DFT results

| Formula | Symmetry | System | Theory | Remark | Result | observed |
|---|---|---|---|---|---|---|
| wurtzite GeSi | P63mc | - | DFT-HSE06 | - | calculated E_gap 0.96 eV | Si0.5Ge0.5 (alloy, amorphous): optical gap = 1.45 eV (film, hydrogenated a-Si,Ge:H, about 50 at.% Ge, glow discharge, Tauc plot) |
| LaY2Pd9 | R-3m | - | DFT-r2SCAN | - | real relative permittivity (n² − k²) at 633 nm -2.5; imaginary permittivity ε″ at 633 nm 25 | - |
| Cs2B12I12 | R-3, no. 148 | - | r2SCAN+rVV10 | - | distance to the convex hull 0.0 meV per atom; cohesive energy of the solid 4.13 eV per atom; D_calc 4.07 g/cm^3; formation energy E_f calculated with spin–orbit coupling (SOC) -0.479 eV per atom | - |
| silicon ditelluride | P21/c, no. 14 | spin-unpolarized | r2SCAN+rVV10 | - | D_calc 4.66 g/cm^3; cohesive energy of the solid 3.35 eV per atom | SiTe2 (phase not stated): density = 4.39 g/cm³ |
| Fe3Mn13 | Amm2, no. 38 | - | DFT-r2SCAN | - | incompressibility 88 GPa | - |
| VZnMg6O8 | P4/mmm, no. 123 | at a temperature of 300 K | r2SCAN+U | - | size of cubic forces relative to harmonic forces in per cent for classical thermal motion 14; percent of heat-carrying phonon scattering due to four-phonon processes 6 | - |
| Ca3Pd4Si4 | I-43m | - | DFT-r2SCAN | - | magnitude of the Pd quadrupole coupling constant 14.6 MHz; highest-frequency Pd NQR line 4.39 MHz; Vzz(Si) -4.06 ×10²¹ V/m²; Si quadrupolar asymmetry parameter ηQ 0.00 | - |
| PtPd6Ge2 | R-3m, no. 166 | - | DFT-r2SCAN | - | average Bader volume of Pd 16.1 Å3; average Bader volume of Pt 16.9 Å3; average Bader volume of Ge 12.7 Å3 | - |
| copper(I) tetracyanoborate | P-43m, no. 215 | Ga_N, site fraction 1/16 | DFT (LDA) | doubtful: it includes the strain energy of another functional's geometry | substitution energy E_sub 5.00 eV | - |
| GeSnSe2 | P4/mmm, no. 123 | - | DFT-HSE06 | - | lowest optical-branch frequency at the BZ center (negative for an imaginary mode) -127.8 cm⁻¹ | - |
| SrCaS2 | P4/nmm | - | r2SCAN+rVV10 | - | elastic constant C11 107 GPa; elastic constant C12 45.9 GPa; elastic constant C13 20.5 GPa; elastic constant C33 134 GPa; elastic constant C44 30.8 GPa; elastic constant C66 56.2 GPa | - |
| lithium hydrogen tartrate | P21, no. 4 | hole-type charge carriers | r2SCAN + spin-orbit coupling | The holes are so heavy that they may hop rather than move in bands, which the calculation assumes | absolute Seebeck coefficient S(T = 300 K) at doping level N = 1e+18 cm⁻³ 802 uV/K; absolute Seebeck coefficient S(T = 300 K) at doping level N = 1e+19 cm⁻³ 603 uV/K; absolute Seebeck coefficient S(T = 300 K) at doping level N = 1e+20 cm⁻³ 405 uV/K; absolute Seebeck coefficient S(T = 300 K) at doping level N = 1e+21 cm⁻³ 207 uV/K | - |
| Sc5Hf2Zr5 | P-1 | - | DFT-r2SCAN | - | unscreened plasma frequency 2.14 eV; RMS Fermi velocity 1.86 ×10⁵ m/s; ρλ 21.9 ×10⁻¹⁶ Ω m²; ħω_p,min 1.88 eV; ωp,max 2.29 eV; best-axis ρλ 18.8 ×10⁻¹⁶ Ω m² | - |
| Pd8Ca | I4/mmm, no. 139 | - | DFT-r2SCAN | - | worst-axis resistivity scaling figure of merit ρ0 × λ 9.67 ×10⁻¹⁶ Ω m² | - |
| Ca2Sr2BaF10 | I4/mmm, no. 139 | at a temperature of 300 K | DFT-r2SCAN | - | lattice contribution to the thermal conductivity 3.6 W m⁻¹ K⁻¹; κ_lat without phonon-isotope scattering 3.6 W m⁻¹ K⁻¹; lattice thermal conductivity of a polycrystal with 100 nm grains 2.9 W m⁻¹ K⁻¹; phonon thermal diffusivity Dph 1.5 mm²/s; volumetric heat capacity at constant volume 2.38 MJ/(m³ K); specific-heat-weighted anharmonic phonon linewidth in percent of frequency 4.1 | Ca0.4Sr0.4Ba0.2F2 (alloy, Fm-3m): thermal conductivity = 1.8 W/(m K) (300 K, absolute steady-state longitudinal heat flow) |
| MgHgTe2 | R3m | at 300 K | r2SCAN+rVV10 | - | phonon thermal conductivity along the a axis 1.8 W m⁻¹ K⁻¹; phonon thermal conductivity along b 1.8 W m⁻¹ K⁻¹; c-axis lattice thermal conductivity 1.1 W m⁻¹ K⁻¹ | - |
| Cd4MgSe5 | I-4, no. 82 | In_Cd, at the chemical potential limit most favorable to the defect | r2SCAN+rVV10 with HSE06 band edges | - | formation energy E_f of the defect with charge +1 for a Fermi level at the top of the valence band -1.38 eV; formation energy E_f of the defect with charge 0 for a Fermi level at the top of the valence band 0.53 eV | - |
| NaSbSe2 | R-3m, no. 166 | - | DFT-r2SCAN | - | G-modulus 25 GPa; Young's modulus 62 GPa | - |
| ZrCs2Se3 | Cmcm, no. 63 | - | r2SCAN+rVV10 | - | root-mean-square displacement of Cs along one axis at 298 K 0.187 Å; root-mean-square displacement of Zr along one axis at 298 K 0.122 Å; root-mean-square displacement of Se along one axis at 298 K 0.183 Å | - |
| SnCu2Pd5 | I4/mmm, no. 139 | - | DFT-r2SCAN | - | unscreened plasma frequency 3.88 eV; RMS Fermi velocity 4.61 ×10⁵ m/s; ρλ 16.2 ×10⁻¹⁶ Ω m² | - |
| Cu2BaSiSe3S | P1, no. 1 | - | r2SCAN+rVV10 | - | distance to the convex hull 51 meV per atom; cohesive energy of the solid 4.24 eV per atom; D_calc 4.87 g/cm^3 | - |
| VNi3/InAs(110) metal-semiconductor junction | - | - | DFT-r2SCAN | - | interface energy 0.92 J/m² | - |
| FePt2Ag | R-3m | - | DFT-r2SCAN | - | absolute value of the spin moment μS at the Fe site (SOC included) 3.25 Bohr magnetons; absolute value of the spin moment μS at the Pt site (SOC included) 0.26 Bohr magnetons; total spin moment M_spin with spin–orbit coupling (SOC) 3.66 μB per formula unit | - |
| I4/mmm Pt2Si(101) on P21/m PbTi3O7(100) | - | - | r2SCAN+rVV10 | - | minimum distance across the interface d_min 2.16 Å; interfacial dipole 1.08 eV | - |